1. Rb5KI6 (C2/m): r²SCAN+rVV10 volume per atom 47.7 Å^3/atom
2. ordered Mg0.2Zn0.8S0.2Se0.8 (I-4m2, No. 119): DFT (r2SCAN) volume per atom 22.7 Å^3/atom
3. La2Ni12P5 (P2_1/m, No. 11): DFT (r2SCAN) volume per atom 13.1 Å^3/atom
4. Pd3Cu (P63/mmc): DFT (LDA) volume per atom 13.5 Å^3/atom
5. Ti3MoAl2C2 (P3m1, No. 156): PET-OMat-S (machine-learned potential) volume per atom 13.7 Å^3/atom
6. Ba3Bi2 (P-3m1, No. 164): r²SCAN+rVV10 volume per atom 46.0 Å^3/atom
7. ordered GaAs0.5Sb0.5 (Aem2, No. 39): DFT (PBEsol) volume per atom 25.5 Å^3/atom
8. Cu4ZnCdO8 (F-43m): DFT (r2SCAN) volume per atom 10.8 Å^3/atom
9. LiAc2RuO6 (P2_1/c, No. 14): DFT (r2SCAN) volume per atom 12.6 Å^3/atom
10. manganese tetraboride (P2_1/c, No. 14): MS2 volume per atom 7.2 Å^3/atom [experiment: MnB4 (C2/m): volume = 7.33 Å³/atom (diffraction)]
11. La3BiO3 (C2/c, No. 15): DFT (r2SCAN) volume per atom 24.8 Å^3/atom
12. CaY3Pt2 (Pmc2_1, No. 26): DFT (r2SCAN) volume per atom 25.4 Å^3/atom
13. Na2MgZn2Se4 (C2/m): DFT (r2SCAN) volume per atom 22.7 Å^3/atom
14. DyHg7 (I4/mmm, No. 139): DFT (r2SCAN) volume per atom 23.8 Å^3/atom
15. Y3Pt3Al (Cmcm, No. 63): DFT (r2SCAN) volume per atom 21.5 Å^3/atom
16. Ba3PuSe7 (Imm2, No. 44): r²SCAN+rVV10 volume per atom 30.6 Å^3/atom
17. Ag5Cu4 (Fmmm, No. 69): DFT (PBEsol) volume per atom 14.3 Å^3/atom
18. ScNi3Ga2 (P6_3/mmc, No. 194): DFT (r2SCAN) volume per atom 13.4 Å^3/atom
19. ZnIn2Ga2 (R-3m): DFT (r2SCAN) volume per atom 21.1 Å^3/atom
20. ordered Pd4Te0.5Se0.5 (C2, No. 5): DFT (PBEsol) volume per atom 15.6 Å^3/atom
21. KInS2 (C2/c, No. 15): DFT (PBEsol) volume per atom 27.7 Å^3/atom [experiment: volume = 27.91 Å³/atom (diffraction)]
22. Ir4N (Pm-3m, No. 221): DFT (PBEsol) volume per atom 13.1 Å^3/atom
23. BaPtBiO6 (P312, No. 149), -1% [11-20] uniaxial strain: hybrid DFT (HSE06) (remark: doubtful: the cells may differ in a second way, such as a distortion that only some of them made, so their differences needn't come from the stated change) volume per atom 16.3 Å^3/atom
24. Pt5Au (P-62m): EAM (force field) volume per atom 15.5 Å^3/atom